post-perovskite NaNiF3: calculated and measured properties

Volume. Calculations give 11.02 Å³/atom with r2SCAN+U, 11.06 Å³/atom with DFT (PBEsol), 10.78 Å³/atom with r2SCAN+rVV10, 10.96 Å³/atom with r2SCAN meta-GGA, 11.64 Å³/atom with DFT (PBE) and 11.74 Å³/atom with MACE-MPA-0 (machine-learned potential). Measurements give 11.26 Å³/atom (293 K, diffraction).